Computed values

| Compound | Symmetry | Case | experiment | Theory | V/N [Å3/atom] |
|---|---|---|---|---|---|
| perovskite GdGaO3 | - | - | - | r2SCAN | 11.2 |
| B3 MgSe | - | (111)-plane biaxial strain: -2.4% | - | r2SCAN | 25.4 |
| BaCdPH | P63mc | - | - | PET-OMat-S+D3(BJ) (machine-learned potential) | 22.7 |
| Ni8Bi8SI | P4 | - | volume 22.27 Å³/atom (293 K, diffraction) | r2SCAN | 23.0 |
| La4Pd2Zn2BC | I4/mmm | uniaxial strain ∥ [100]: +2.4% | - | HSE06 | 23.5 |
| V3Si2O5(OH)4 | P31m | - | - | r²SCAN+U+rVV10 | 10.1 |
| CrTi5HfN7 | R3m | - | - | PET-OMat-S (machine-learned potential) | 9.8 |
| CaSbF5 | C2/c | - | - | r2SCAN | 17.8 |
| Zr2MoIr | P4/mmm | - | - | r2SCAN | 18.0 |
| Sc3Pd4Cd | R-3m | - | - | r2SCAN | 17.5 |
| Sc2BiSe | P63/mmc | - | - | r2SCAN | 23.6 |
| SnN2O6 | P21 | - | - | r²SCAN+rVV10 | 12.6 |
| BaLa2P | R-3m | - | - | r²SCAN+rVV10 | 40.2 |
| Pt3Te2 | R32 | - | - | r2SCAN | 21.3 |
| FePd4Si2 | R-3m | - | - | PET-OMat-S (machine-learned potential) | 14.6 |
| GeTe2 | Fdd2 | - | - | r2SCAN | 38.2 |
| MnOs4Ga | P-3m1 | - | - | r2SCAN | 14.1 |
| GeV2O5 | Cmcm | - | - | r2SCAN | 11.0 |
| ScTi2N2 | Immm | - | - | PBEsol | 12.1 |
| beta-Ni2P2O7 | - | - | Ni2P2O7 (P21/c): volume 10.71 Å³/atom (diffraction) | r²SCAN+U | 10.5 |
| MgSn2O2(PO4)2 | Fdd2 | - | - | r2SCAN | 12.3 |
| AlVO4 | P2/c | - | - | r2SCAN | 9.1 |
| In3Ga2BSb6 | P3m1 | - | - | PET-OMAD-S (machine-learned potential) | 29.6 |
| Co2VTe6 | C2/m | - | - | r²SCAN+rVV10 | 24.3 |